Experimental results

Experiments find that KB6H4O2F6 (P-1, Z = 4, 110 K, diffraction) has a volume of the unit cell of 848.4 Å³.
Experiment gives Mo3Al2C (beta-Mn type cubic, P4332, Z = 4, single crystal, 298 K, single-crystal X-ray diffraction) a volume of the unit cell of 323.9 Å³.